Computed values

With DFT-r2SCAN, we obtain for LaYPt₈B₂ (P6/mmm, hexagonal) a volume of 16.4 Å³/atom.

Calculations on Cu2InAlO4 (P2/m) with DFT (LDA) yield a volume of 11.5 Å³/atom.

Calculations on K₂YNpTe₄ (P2/m, monoclinic) with r²SCAN+rVV10 yield a volume of 35.9 Å³/atom.

Calculations on LaHfO (Pmma, orthorhombic) with r²SCAN+rVV10 yield a volume of 18.7 Å³/atom.

With r²SCAN+U, we obtain for VO2F (Cmcm) a volume of 13.8 Å³/atom.

With DFT-r2SCAN, we obtain for Tl₂Pb₂OsO₆ (C2/m, monoclinic) a volume of 18.2 Å³/atom.

With PET-OMat-S (machine-learned potential), we obtain for MoIr₅ (P2/m, monoclinic) a volume of 14.6 Å³/atom.

Calculations on FrPaCl6 (R-3m) with r²SCAN+rVV10 yield a volume of 34.9 Å³/atom.

With DFT-r2SCAN, we obtain for Fe₃Pd₄ (C2/m, monoclinic) a volume of 13.9 Å³/atom.

Calculations on Nb₂Mn₃Al (P4/mmm, tetragonal) with DFT-r2SCAN yield a volume of 15.3 Å³/atom.

Calculations on FeZn₅ (R32, rhombohedral) with N12 (remark: not the ground state) yield a volume of 13.2 Å³/atom.

Calculations on Nb₆FeRh (Pm3̄, cubic) with PET-OMat-S (machine-learned potential) yield a volume of 17.0 Å³/atom.

With TM, we obtain for ordered ZnS₀.₅Se₀.₅ (P4̄m2, tetragonal) a volume of 20.8 Å³/atom.

With DFT-r2SCAN, we obtain for ZrTaO₃F₃ (Pnma, orthorhombic) a volume of 16.1 Å³/atom.

With DFT-HSE06, we obtain for RbPCl₃F (P1, triclinic) a volume of 32.0 Å³/atom.

With DFT-r2SCAN, we obtain for La₅Ag₂Au₅ (C2/m, monoclinic) a volume of 26.3 Å³/atom.

With DFT-r2SCAN, we obtain for La₃Pd₄Pt₂Si₆ (P4mm, tetragonal) a volume of 18.3 Å³/atom.

Calculations on cadmium(II) telluride (Pnma, orthorhombic) with r²SCAN+D3(BJ) yield a volume of 33.4 Å³/atom. In the lab, CdTe (F-43m) shows a volume of 34.01 Å³/atom (diffraction).

With r²SCAN+rVV10, we obtain for NbVO₄F₂ (Pmn2₁, orthorhombic) (spin-unpolarized) a volume of 12.9 Å³/atom.

With DFT-r2SCAN, we obtain for LaAl (Cmcm, orthorhombic) a volume of 26.6 Å³/atom.

With DFT-r2SCAN, we obtain for CaAg₂S₂ (P3̄m1, trigonal) a volume of 20.7 Å³/atom.

Calculations on C₆H₈NNaO₅ (Ima2, orthorhombic) with r²SCAN+rVV10 yield a volume of 10.0 Å³/atom. Measurements on it find a volume of 10.38 Å³/atom (293 K, diffraction).

With DFT-r2SCAN, we obtain for NaZn₁₃ (Fm3̄c, cubic) a volume of 15.7 Å³/atom. In experiments on NaZn13 (Fm-3c), the volume is 16.55 Å³/atom (diffraction).

With PET-OMAD-S (machine-learned potential), we obtain for La6SbAs3Se2 (C2) a volume of 29.3 Å³/atom.